Simulation summary

According to r²SCAN+U, TlW2MoO8 in P-3m1 has an energy of formation of -2.0 eV per atom.
According to DFT-r2SCAN, Ga7B3 in Fm-3 has an energy of formation of 0.2 eV per atom.
At the MACE-MPA-0 (machine-learned potential) level, SrMg5P4 in P-3m1 shows an energy of formation of -0.8 eV per atom.
At the MS-B86bl level, HfCu4Zn in F-43m shows an energy of formation of -0.2 eV per atom.
According to DFT (LDA), LiSc3Pd4 in Im-3m has an energy of formation of -0.8 eV per atom.
At the LDA+SOC level, Zr2S2SeTe in P3m1 (remark: doubtful: it includes the strain energy of another functional's geometry) shows an energy of formation of -1.4 eV per atom.
At the DFT-r2SCAN level, Cm6ReO12 in R-3 shows an energy of formation of -3.2 eV per atom.
At the DFT (LDA) level, ordered HfSi0.5Ge1.5 in C2 (remark: doubtful: it includes the strain energy of another functional's geometry) shows an energy of formation of -0.5 eV per atom.
At the PET-OMat-S (machine-learned potential) level, In2Ga6As6BiP in Pm shows an energy of formation of -0.2 eV per atom.
At the r²SCAN+rVV10 level, BaAgN in P4_2/mmc shows an energy of formation of -0.3 eV per atom.
According to DFT-HSE06, Ba8S7 in Fm-3m has an energy of formation of -2.1 eV per atom.
At the DFT-r2SCAN level, GaIr2O6 in P321 shows an energy of formation of -1.1 eV per atom.
According to DFT (LDA), Mg4BeSi10O25 in Cmme has an energy of formation of -3.1 eV per atom.
According to DFT-r2SCAN, a chemically disordered alloy of CuRh0.267Al0.733O2 in R-3m has an energy of formation of -1.9 eV per atom.
At the DFT-r2SCAN level, SrSi2-type BaSi2 shows an energy of formation of -0.4 eV per atom. Experiment gives BaSi2 (Pnma) a formation enthalpy of -140 kJ/mol (powder, Knudsen effusion vapour pressures).
According to DFT-r2SCAN, Ba2Sb2Te5 in P2_12_12 has an energy of formation of -1.0 eV per atom.
At the r²SCAN+rVV10 level, C24H16N2 in P-1 shows an energy of formation of 0.1 eV per atom.
At the r²SCAN+rVV10+SOC level, Pd5GaP in P4/mmm shows an energy of formation of -0.6 eV per atom.
According to DFT-PBEsol, HgZn4SeTe4 in Cm has an energy of formation of -0.4 eV per atom.
According to r²SCAN+D3(BJ)-ATM, Hf3Zn2CdGa6 in C2/m has an energy of formation of -0.4 eV per atom.
At the vdW-DF-cx level, TiPtSi in Pnma (remark: doubtful: it includes the strain energy of another functional's geometry) shows an energy of formation of -1.0 eV per atom.
At the r²SCAN+U level, Sr3CuO2(O2)2 in P21/c shows an energy of formation of -2.1 eV per atom.
According to DFT-r2SCAN, Pd2AuBi2 in P4/mbm has an energy of formation of -0.1 eV per atom.
At the r²SCAN+rVV10 level, Y4RhTeSe2 in P2/m shows an energy of formation of -1.6 eV per atom.